Simulation summary

Formula, Symmetry, System, Theory, Remark, Result, experimental value
intermetallic Pu5Pb4, P63/mcm, -, DFT (r2SCAN), -, average Bader volume per Pu atom 25.4 Å³; average Bader volume per Pb atom 33.7 Å³, -
Au2 Ba1 S1 Se3 Si1, P1, -, hybrid DFT (HSE06), -, computed E_gap 1.45 eV, -
Ag1 O3 Te1 Tl1, Iba2, "O 1s core electrons, reference: IrO2, in space group 136", DFT (r2SCAN), -, electron binding energy with the valence band edge Ev taken as zero 528.66 eV; ΔBE -1.34 eV; core-level shift in the initial-state approximation -2.27 eV; screening correction to the initial-state core-level shift 0.93 eV, -
Mo1 O12 Sr2 Ta2 Ti1, P3, -, "HSE06, of the electrons alone, at long wavelengths", -, refractive index anisotropy (Δn) 0.318; n 1.934, -
intermetallic HfFeRhIn, F-43m, -, DFT (r2SCAN), -, total magnetic moment per atom 0.00 Bohr magnetons per atom, -
liberite (Li2BeSiO4), -, -, DFT (r2SCAN), signs depend on the cell's orientation, piezoelectric tensor component e11 0.73 C m⁻²; piezoelectric tensor component e12 -0.31 C m⁻²; piezoelectric tensor component e13 -0.43 C m⁻²; piezoelectric tensor component e15 0.14 C m⁻²; piezoelectric tensor component e24 -0.14 C m⁻²; piezoelectric tensor component e26 -0.25 C m⁻², -
CaTi4O8 (calcium titanium oxide), P-1, -, hybrid DFT (HSE06), -, largest sphere-integrated Ti moment magnitude 0.66 μB, -
Re2Fe2Al2Si5 (rhenium iron aluminum silicide), P-4c2, temperature: 300, "Boltzmann equation in PET-MAD, on a structure that the potential relaxed and DFT didn't", -, "MLIP-BTE ⟨κ_lat⟩ at 300 K 5.95 W m-1 K-1; maximum directional lattice thermal conductivity κ_lat at T = 300 K (BTE with MLIP force constants) 6.62 W m-1 K-1; smallest principal value of the MLIP-based BTE lattice thermal conductivity tensor at 300 K 4.62 W m-1 K-1; κL,max/κL,min at 300 K (MLIP, BTE) 1.43; mean lattice contribution to the thermal conductivity at 300 K with all elements monoisotopic (Boltzmann equation, machine-learnt potential) 5.97 W m-1 K-1; average phonon linewidth-to-frequency ratio at 300 K from the Boltzmann transport equation with a machine-learned interatomic potential 1.10 %", -
cubic SrTiO3, Pm-3m, -, TM, -, volume 12.1 Å3/atom, volume 11.85 Å³/atom (diffraction)
HgZn2SSe2, I-4m2, -, Stillinger-Weber (force field), without LO-TO splitting, maximum zone-center phonon frequency (no LO-TO splitting) 427 cm⁻¹, -
SnSe2 (tin selenide), R-3m, at 4.5 GPa, r²SCAN+rVV10, -, a 3.758 Å; lattice constant c 17.63 Å; ρ 6.394 g/cm³; nearest-neighbor distance averaged over all atoms 2.678 Å; shortest bond length from Se to its first coordination sphere 2.678 Å; distance from selenium to the furthest atom in its first coordination sphere 2.678 Å, "SnSe2 (trigonal, P-3m1) at ambient pressure: density 6.01 g/cm³"
MnAuO3, P21/m, -, r²SCAN+U, -, electron effective mass along a direction 5° from [101] 0.96 mₑ; effective electron mass in the b direction 1.4 mₑ; electron effective mass along a direction 11° from [10−1] 7.7 mₑ, -
ZrTa2N (zirconium tantalum nitride), P4/nmm, -, DFT (r2SCAN), -, TCR at 300 K 0.37 % per K; electrical resistivity at 77 K 5.3 uOhm cm; lowest 8 nm nanowire resistivity among the three axes at 300 K 42 uOhm cm; current-weighted MFP at 300 K 3.7 nm; Drude relaxation time at 300 K 6.9 fs; electronic contribution to the thermal conductivity at 300 K (Wiedemann–Franz law) 22 W m-1 K-1, -
Ta2CrPt9, P4/mmm, -, DFT (r2SCAN), -, DOS(EF) 0.25 per eV per atom, -
LaLu0.375Sc0.625O3, Pnma, random substitutional alloy, hybrid DFT (HSE06), -, computed E_gap 5.91 eV, -
intermetallic Ti3Fe2Zn, P4/mmm, -, hybrid DFT (HSE06), -, volume 13.5 Å3/atom, -
Bi2YInO6, Pc, +2.4% biaxial strain in the (001) plane, DFT (r2SCAN), -, volume 15.1 Å3/atom, -
intermetallic Ag2Ga4Al3, P-1, -, DFT (r2SCAN), -, formation energy per atom 0.11 eV/atom, -
intermetallic MgZrIrCo, F-43m, +3% biaxial strain in the (110) plane, MACE-MPA-0 (machine-learned potential), -, volume 16.5 Å3/atom, -
TaRhGe, Pnma, holes, r²SCAN + SOC, "The undoped crystal's own electrons and holes change the coefficient by 10 μV/K or more up to 10²¹ per cm³ at 300 K, up to 10²¹ at 600 K and up to 10²¹ at 900 K, and the second set's often at heavier doping and lower temperature too. Those values hang on the overlap, and on giving electrons and holes the same relaxation time. HSE06 gives these bands no gap", maximum power factor divided by relaxation time at 300 K 3.3 ×10¹⁰ W/(m K² s); maximum power factor divided by relaxation time at 600 K 3.5 ×10¹⁰ W/(m K² s); maximum power factor divided by relaxation time at 900 K 2.8 ×10¹⁰ W/(m K² s), -
GeSe/In2Se3-tet van der Waals heterostructure, -, -, r²SCAN+rVV10, -, interlayer binding energy 16.2 meV/Å^2; interlayer separation 3.36 Å; interfacial dipole step ΔV 0.0572 eV, -
SrRuO3, C2/c, -, DFT (r2SCAN), -, electric field gradient Vzz at Sr 4.63 ×10²¹ V/m²; (Vxx − Vyy)/Vzz at the Sr site 0.90; Sr quadrupolar coupling constant CQ (absolute value) 34.1 MHz; maximum strontium nuclear quadrupole resonance (NQR) frequency 5.30 MHz, -
K2TeCl4, I4/mmm, -, r²SCAN+rVV10, -, NN Te–Cl separation 2.61 Å; NN K–Cl separation 3.24 Å, -
intermetallic Li5Mg7, C2/m, -, DFT (r2SCAN), -, Drude plasma energy ħΩ_p 5.70 eV; rms Fermi velocity ⟨v_F²⟩^(1/2) 8.89 ×10⁵ m/s; ρ0λ product 14.2 ×10⁻¹⁶ Ω m²; minimum plasma energy ħω_p 5.32 eV; highest plasma frequency ωp in any direction 5.96 eV; resistivity–mean free path product along the best axis 12.7 ×10⁻¹⁶ Ω m², -